Simulation summary

Ba3MgRh2O9 [P-3m1] by r²SCAN -> formation energy relative to the convex hull 30 meV/atom, cohesive energy of the solid 5.03 eV per atom, N(EF) 0.24 per eV per atom, bare electronic specific heat coefficient γ 8.4 mJ/(mol K²), ρ 6.68 g/cm^3
Cu3FeSi6N6 [P-31m, trigonal] by PBEsol+DMFT -> electronic specific-heat coefficient γ 36.08 mJ/(mol K²)
Y3Sb2As [P-3m1] by r2SCAN+rVV10 -> formation energy relative to the convex hull 19 meV/atom, cohesive energy of the solid 5.14 eV per atom, N(EF) 0.11 per eV per atom, bare electronic specific heat coefficient γ 1.62 mJ/(mol K²), ρ 5.84 g/cm^3, ΔHf (incl. SOC) -1.530 eV per atom
Pu3PbK3Se8 [R-3m, rhombohedral] by r2SCAN+rVV10 -> formation energy relative to the convex hull 36 meV/atom, cohesive energy of the solid 4.10 eV per atom, N(EF) 0.59 per eV per atom, bare electronic specific heat coefficient γ 20.7 mJ/(mol K²), ρ 6.01 g/cm^3, ΔHf (incl. SOC) -1.521 eV per atom
Ti3AuC [Cmcm] by r²SCAN -> formation energy relative to the convex hull 29 meV/atom, cohesive energy of the solid 5.71 eV per atom, N(EF) 0.64 per eV per atom, bare electronic specific heat coefficient γ 7.55 mJ/(mol K²), ρ 8.04 g/cm^3, ΔHf (incl. SOC) -0.716 eV per atom
Sc5GeS5 [C2/m, monoclinic] by r2SCAN, quasi-harmonic to first order, at constant pressure, with the electrons' part, if any -> CP (r²SCAN, T = 300 K) 253 J/(mol K)
amorphous Ge–As–Se (42 at.% Ge, 27 at.% As and 31 at.% Se) by r2SCAN+rVV10 (remark: a learned potential made the glass) -> vibrational entropy at 300 K 4.58 k_B per atom, zero-point energy 28.3 meV/atom
CuMgY [C2/m, monoclinic] by r²SCAN -> formation energy relative to the convex hull 18 meV/atom, cohesive energy of the solid 3.43 eV per atom, N(EF) 0.71 per eV per atom, bare electronic specific heat coefficient γ 4.98 mJ/(mol K²), ρ 4.50 g/cm^3
amorphous C53Si47 at 2.406 g/cm³ by r2SCAN+rVV10 (remark: a learned potential made the glass; the glass is under strong stress) -> vibrational entropy at 300 K 1.36 k_B per atom, zero-point energy 98.0 meV/atom
1T-iridium ditelluride, spin-orbit: if heavy by Eliashberg theory (on r2SCAN's linear response, with PBEsol's spin-orbit correction) -> r2SCAN superconducting transition temperature from isotropic Eliashberg theory including any spin-orbit correction 4.4 K, anisotropic Eliashberg Tc (r2SCAN, with any spin-orbit correction) 4.5 K, electron-phonon coupling strength from r²SCAN with any correction for spin-orbit interaction 0.83, r2SCAN logarithmically averaged phonon energy ħω_log, with the spin-orbit coupling correction if any 10.0 meV, Sommerfeld coefficient γ (r2SCAN, SOC-corrected where applicable) 8.25 mJ/(mol K²), clean-limit λL (r2SCAN, SOC-corrected where applicable) 63 nm [observed: IrTe2 (C2/m): Sommerfeld coefficient = 1.8 mJ/(mol K²) (at low temperatures, from the heat capacity, on a polycrystal)]
Nb2TaTiC4 [P2/m, monoclinic] by r²SCAN -> formation energy relative to the convex hull 6 meV/atom, cohesive energy of the solid 7.76 eV per atom, N(EF) 0.34 per eV per atom, bare electronic specific heat coefficient γ 6.40 mJ/(mol K²), ρ 8.77 g/cm^3, ΔHf (incl. SOC) -0.767 eV per atom
In3Ni8Y [R3m, rhombohedral] by r²SCAN -> formation energy relative to the convex hull 66 meV/atom, cohesive energy of the solid 4.24 eV per atom, N(EF) 0.79 per eV per atom, bare electronic specific heat coefficient γ 22.3 mJ/(mol K²), ρ 8.96 g/cm^3
AgNiCa [Imma, orthorhombic] by r²SCAN -> formation energy relative to the convex hull 103 meV/atom, cohesive energy of the solid 3.31 eV per atom, N(EF) 0.43 per eV per atom, bare electronic specific heat coefficient γ 3.06 mJ/(mol K²), ρ 6.25 g/cm^3
Ce3LiRb4Se8 [R-3m, rhombohedral] by r2SCAN+rVV10 -> formation energy relative to the convex hull 38 meV/atom, cohesive energy of the solid 4.24 eV per atom, N(EF) 0.92 per eV per atom, bare electronic specific heat coefficient γ 34.7 mJ/(mol K²), ρ 4.67 g/cm^3
Ge2S3 [Pnma, orthorhombic] by r2SCAN+rVV10 -> isochoric heat capacity CV at T = 50 K 27.5 J/(mol K), isochoric heat capacity CV at T = 100 K 63.5 J/(mol K), isochoric heat capacity CV at T = 200 K 101.0 J/(mol K), isochoric heat capacity CV at T = 298 K 113.0 J/(mol K), isochoric heat capacity CV at T = 600 K 121.5 J/(mol K), isochoric heat capacity CV at T = 1000 K 123.5 J/(mol K)
Co2MnMo [Fm-3m, cubic] by r²SCAN -> formation energy relative to the convex hull 47 meV/atom, cohesive energy of the solid 4.64 eV per atom, N(EF) 0.30 per eV per atom, bare electronic specific heat coefficient γ 2.84 mJ/(mol K²), ρ 8.81 g/cm^3
CH3KO4S [P21/c, monoclinic] by r2SCAN+rVV10 -> isochoric heat capacity CV at T = 50 K 38 J/(mol K), isochoric heat capacity CV at T = 100 K 73 J/(mol K), isochoric heat capacity CV at T = 200 K 108 J/(mol K), isochoric heat capacity CV at T = 298 K 131 J/(mol K), isochoric heat capacity CV at T = 600 K 179 J/(mol K), isochoric heat capacity CV at T = 1000 K 210 J/(mol K)
(100) Ti4CO5 surface [C2/m, monoclinic], film thickness 12.2 Å by PBEsol+DMFT -> electronic specific-heat coefficient γ 9.94 mJ/(mol K²)
rock-salt MgSe [Fm-3m] by r2SCAN, quasi-harmonic to first order, at constant pressure, with the electrons' part, if any -> CP (r²SCAN, T = 300 K) 48.4 J/(mol K) [observed: heat capacity = 47.98 J/(mol K) (rock salt, 298 K)]
ZnBa2Si2 [C2/m, monoclinic] by r²SCAN -> formation energy relative to the convex hull 71 meV/atom, cohesive energy of the solid 3.40 eV per atom, N(EF) 0.53 per eV per atom, bare electronic specific heat coefficient γ 6.20 mJ/(mol K²), ρ 4.62 g/cm^3
Nb2S [P4/nmm, tetragonal], +3% strain applied along the [110] axis by PBEsol+DMFT -> electronic specific-heat coefficient γ 5.811 mJ/(mol K²)
Ir2YSi [I41/amd, tetragonal] by r²SCAN -> formation energy relative to the convex hull 0.0 meV/atom, cohesive energy of the solid 6.87 eV per atom, N(EF) 0.33 per eV per atom, bare electronic specific heat coefficient γ 3.12 mJ/(mol K²), ρ 11.69 g/cm^3, ΔHf (incl. SOC) -1.096 eV per atom
Au8Cu4Y [I4/mmm, tetragonal] by r2SCAN, harmonic -> edge wavenumber ratio ν_high/ν_low for the first gap in the r2SCAN lattice vibration spectrum (1 in the absence of a gap) 1.07, zero-point vibrational energy (ZPVE) from the r2SCAN meta-GGA 20.2 meV/atom, vibrational contribution to the entropy at 298 K using the r²SCAN functional 578 J/(mol K)
SnGaNi14 [P4/mmm, tetragonal] by r²SCAN -> formation energy relative to the convex hull 42 meV/atom, cohesive energy of the solid 4.51 eV per atom, N(EF) 1.07 per eV per atom, bare electronic specific heat coefficient γ 40.5 mJ/(mol K²), ρ 9.34 g/cm^3, ΔHf (incl. SOC) -0.061 eV per atom